- Nb3Si2 (P4/mbm): HSE06 hybrid DFT DOS near E$_F$ (about ±0.2 eV) 0.548 states/eV per atom
- Sr6Sn2O (P21/c): HSE06 hybrid DFT theoretical E$_g$ (direct) 0.70 eV, theoretical band gap in the presence of spin-orbit coupling 0.47 eV, theoretical lowest direct energy gap with spin–orbit effects 0.61 eV
- CsAgCl$_4$ (C2/c): HSE06 hybrid DFT theoretical E$_g$ (direct) 2.19 eV, theoretical band gap in the presence of spin-orbit coupling 2.12 eV
- LiLa$_2$ReO$_6$ (P2$_1$/c): r2SCAN meta-GGA formation energy from the elements -2.86 eV/atom
- K$_2$CaCu$_2$Cl$_6$ (C2/m): r2SCAN+rVV10 density of states effective mass for electrons 0.52 m_e, effective density of states at the conduction band edge at 300 K 9.4e+18 per cm³, energy difference between the first and second conduction bands 0.91 eV, m$_h$ 4.2 m_e, valence band DOS mass 5.4 m_e, N$_V$ (300 K) 3.2e+20 per cm³
- HfCoPtZn (F$\bar{4}$3m): r2SCAN meta-GGA interband part of Im ε(ω) at a photon energy of 3 eV 12, interband part of Im ε(ω) at a photon energy of 5 eV 11
- CaNi2P4 (I4/mmm): r2SCAN meta-GGA Ca 3d projected DOS at the Fermi level (states/eV per Ca atom) 0.083, Ni 3d projected DOS at the Fermi level (states/eV per Ni atom) 0.41, P 3p projected DOS at the Fermi level (states/eV per P atom) 0.17
- Be$_3$CdS$_2$Se$_2$ (R3m): r2SCAN meta-GGA formation energy from the elements -0.90 eV/atom
- Ga(010)/baddeleyite-structured ZrO$_2$($\bar{1}$11) interface: r2SCAN+rVV10 (remark: this method failed a lab check: a work of adhesion's change between two substrates) work of separation W$_{sep}$ 0.91 J/m², metal–substrate work of adhesion W$_a$ (not exceeding 2σ_metal) 0.91 J/m², contact angle 108 deg
- ScPd$_5$Pt$_6$ (Immm): r2SCAN meta-GGA (ρλ)_max (worst transport axis) 11.0 ×10⁻¹⁶ Ω m²
- LaV2Al20 (Fd-3m): BEEF-vdW average volume per atom 16.8 Å³/atom [experimental value: volume 16.99 Å³/atom (293 K, diffraction)]
- geikielite (MgTiO3) (R-3), neutral O vacancy, O-rich: r2SCAN meta-GGA formation enthalpy 6.41 eV
- Sr$_2$P$_6$O$_{17}$ (P2$_1$): r2SCAN meta-GGA (remark: without LO-TO splitting) highest phonon wavenumber at q = 0 (without LO–TO splitting) 1340 1/cm
- L21 YPd$_2$In: r2SCAN meta-GGA position of the reflectivity dip 460 nm, reflectance at the local minimum of the reflection spectrum 20 %
- Ag$_3$F$_4$ (I4/mmm): r2SCAN meta-GGA ε$_1$ at 633 nm 0.90, Im(ε) at 633 nm 0.18
- TiNbAu8 (P4/m): r2SCAN meta-GGA DOS near E$_F$ (about ±0.4 eV) 0.528 states/eV per atom, electron spin polarization in an energy window around E$_F$ 41.01 %, Hill shear modulus 40.90 GPa, E$_{VRH}$ 113.2 GPa, largest local spin magnetic moment μ$_{spin}$ 0.812 Bohr magnetons, TiAu$_4$–NbAu$_4$ mixing energy (I4/m endmembers as reference) -6.624 meV/atom
- KCuHfSe2S (Cmcm): r2SCAN meta-GGA magnitude of the Cu quadrupole coupling constant 9.84 MHz, highest ν$_{NQR}$(Cu) 5.14 MHz, Hf-site V$_{zz}$ 4.34 ×10²¹ V/m², asymmetry parameter of the electric field gradient at Hf 0.93, magnitude of the Hf quadrupole coupling constant 353 MHz, highest ν$_{NQR}$(Hf) 68.7 MHz
- BiInS$_2$ (R$\bar{3}$m): HSE06 + spin-orbit coupling Seebeck tensor component S$_{aa}$ at 300 K without doping -1 μV/K, Seebeck tensor component S$_{aa}$ at 600 K without doping -3 μV/K, Seebeck tensor component S$_{aa}$ at 900 K without doping -4 μV/K
- Ga$_4$SnS$_7$ (Pc): r2SCAN + spin-orbit coupling r2SCAN E$_g$ w/ SOC 2.69 eV [experimental value: band gap 3.1 eV (monoclinic)]
- ε-FeSi (P213), Sn substituting for Fe, 1 in 16: PET-OMat-S (machine-learned potential) ΔE$_{sub}$ 3.62 eV
- Mg2NiPd (Fm-3m): r2SCAN meta-GGA magnetic moment per atom 0.06 μB per atom
- CaY$_2$ZrO$_6$ (R3): r2SCAN meta-GGA 11 component of the elastic stiffness tensor in Voigt notation 263 GPa, 12 component of the elastic stiffness tensor in Voigt notation 130 GPa, 13 component of the elastic stiffness tensor in Voigt notation 85.3 GPa, 33 component of the elastic stiffness tensor in Voigt notation 179 GPa, 44 component of the elastic stiffness tensor in Voigt notation 64.6 GPa, 14 component of the elastic stiffness tensor in Voigt notation 8.7 GPa
- AgCuZnSiTe$_4$ (I$\bar{4}$), H interstitial defect, at the defect's most favorable μ limit: r2SCAN+rVV10 with HSE06 band edges ΔH$_f$ (E$_F$ = E$_{VBM}$ + E$_g$/2) 1.50 eV
- Li$_2$CeLuF$_8$ (I$\bar{4}$): HSE06 hybrid DFT theoretical E$_g$ (direct) 4.87 eV
- FrNiGaF6 (Imma): r2SCAN+U average volume per atom 15.2 Å³/atom
- Mg4Mo3O12 (Pnma): r2SCAN+U distance between the nearest molybdenum and oxygen atoms 1.76 Å, distance between the nearest magnesium and oxygen atoms 2.00 Å
- RhPdAuSn (F$\bar{4}$3m): r2SCAN meta-GGA ratio of absorption cross-section to particle volume for a small sphere suspended in water at wavelengths of 400 to 700 nm 21 μm²/μm³, ratio of absorption cross-section to particle volume for a small sphere suspended in water at wavelengths of 700 to 1350 nm 7.4 μm²/μm³
- Fe$_6$BC (Pmc2$_1$): r2SCAN meta-GGA magnetic moment per atom 1.77 μB per atom
- La2Pd4GaGe3 (P-4m2): r2SCAN meta-GGA formation energy from the elements -0.90 eV/atom
- ordered Mg$_{0.25}$Cd$_{0.25}$Hg$_{0.5}$Te (P3m1): WC (remark: doubtful: it includes the strain energy of another functional's geometry) formation energy from the elements -0.37 eV/atom
- Ru$_2$Rh (Cm): r2SCAN meta-GGA (ρλ)_max (worst transport axis) 7.50 ×10⁻¹⁶ Ω m²
- KCuS (Pnma), K-on-Cu antisite: r2SCAN+rVV10 with HSE06 band edges E(+/0) - E$_{VBM}$ 0.33 eV, E$_{CBM}$ - E(+/0) 2.61 eV